First-principles data

crystal  theory  volume per atom [A^3/atom]  experiment
O3-RhNaO₂  r2SCAN  10.7  volume = 10.75 Å³/atom (diffraction)